| Formula | Space group | expt. | Method | Result |
|---|---|---|---|---|
| SbF3 | C2/m, No. 12 | SbF3 (Ama2): field gradient asymmetry = 0.052 (for Sb, at 298 K, by nuclear quadrupole resonance), quadrupole coupling = 527.1 MHz (for Sb, for ¹²¹Sb, at 298 K, by nuclear quadrupole resonance) | r2SCAN+rVV10 | principal component of the electric field gradient at the antimony site -37.6 ×10²¹ V/m²; ηQ(Sb) 0.03; Sb quadrupolar coupling magnitude 493 MHz; highest nuclear quadrupole resonance frequency of antimony 148 MHz |
| PbPu(AsO4)2 | C2/m, No. 12 | - | r2SCAN | principal component of the electric field gradient at the lead site -18.5 ×10²¹ V/m²; ηQ(Pb) 0.45; principal component of the electric field gradient at the arsenic site -7.59 ×10²¹ V/m²; ηQ(As) 0.30; As quadrupolar coupling magnitude 57.0 MHz; highest nuclear quadrupole resonance frequency of arsenic 28.9 MHz |
| InTeS | Cmcm, No. 63 | - | r2SCAN+rVV10 | principal component of the electric field gradient at the indium site 12.4 ×10²¹ V/m²; ηQ(In) 0.17; In quadrupolar coupling magnitude 231 MHz; highest nuclear quadrupole resonance frequency of indium 38.4 MHz; principal component of the electric field gradient at the tellurium site 44.7 ×10²¹ V/m²; ηQ(Te) 0.01 |
| KTl2CrCl6 | P21/c | - | r2SCAN+U+rVV10 | principal component of the electric field gradient at the potassium site 0.96 ×10²¹ V/m²; ηQ(K) 0.39; K quadrupolar coupling magnitude 1.40 MHz; highest nuclear quadrupole resonance frequency of potassium 0.720 MHz; principal component of the electric field gradient at the thallium site -3.51 ×10²¹ V/m²; ηQ(Tl) 0.33 |
| SrAg2Au10 | Fmmm, No. 69 | - | r2SCAN | principal component of the electric field gradient at the strontium site 0.36 ×10²¹ V/m²; ηQ(Sr) 0.95; Sr quadrupolar coupling magnitude 2.63 MHz; highest nuclear quadrupole resonance frequency of strontium 0.404 MHz; principal component of the electric field gradient at the silver site 7.85 ×10²¹ V/m²; ηQ(Ag) 0.71 |
| C4H12Mo5N2O16 | C2/c, No. 15 | - | r2SCAN+U+rVV10 | principal component of the electric field gradient at the nitrogen site -2.99 ×10²¹ V/m²; ηQ(N) 0.89; N quadrupolar coupling magnitude 1.48 MHz; highest nuclear quadrupole resonance frequency of nitrogen 1.44 MHz |
| PtC6N4H12Cl2 | P-1, No. 2 | - | r2SCAN+rVV10 | principal component of the electric field gradient at the chlorine site 22.1 ×10²¹ V/m²; ηQ(Cl) 0.13; Cl quadrupolar coupling magnitude 43.7 MHz; highest nuclear quadrupole resonance frequency of chlorine 21.9 MHz |
| C8H8Cl2CoN4 | I4122 | - | r2SCAN+rVV10 | principal component of the electric field gradient at the cobalt site -12.7 ×10²¹ V/m²; ηQ(Co) 0.30; Co quadrupolar coupling magnitude 129 MHz; highest nuclear quadrupole resonance frequency of cobalt 27.3 MHz; principal component of the electric field gradient at the nitrogen site -7.05 ×10²¹ V/m²; ηQ(N) 0.22 |
| Ba2Ag7Zn2 | C2/m | - | r2SCAN | principal component of the electric field gradient at the barium site 11.8 ×10²¹ V/m²; ηQ(Ba) 0.49; Ba quadrupolar coupling magnitude 67.2 MHz; highest nuclear quadrupole resonance frequency of barium 34.9 MHz; principal component of the electric field gradient at the zinc site 6.14 ×10²¹ V/m²; ηQ(Zn) 0.10 |
| YSbO2S | P21/m | - | r2SCAN | principal component of the electric field gradient at the sulfur site -1.28 ×10²¹ V/m²; ηQ(S) 0.48; S quadrupolar coupling magnitude 2.15 MHz; highest nuclear quadrupole resonance frequency of sulfur 1.12 MHz |
| PdCuSb4 | P21/c | - | r2SCAN | principal component of the electric field gradient at the palladium site -1.86 ×10²¹ V/m²; ηQ(Pd) 0.38; Pd quadrupolar coupling magnitude 29.6 MHz; highest nuclear quadrupole resonance frequency of palladium 8.66 MHz; principal component of the electric field gradient at the copper site -0.99 ×10²¹ V/m²; ηQ(Cu) 0.27 |
| Sr2HfTcO6 | Fm-3m | - | r2SCAN | principal component of the electric field gradient at the strontium site -0.017 ×10²¹ V/m²; ηQ(Sr) 0.00; Sr quadrupolar coupling magnitude 0.124 MHz; highest nuclear quadrupole resonance frequency of strontium 0.021 MHz; principal component of the electric field gradient at the hafnium site -0.36 ×10²¹ V/m²; ηQ(Hf) 0.00 |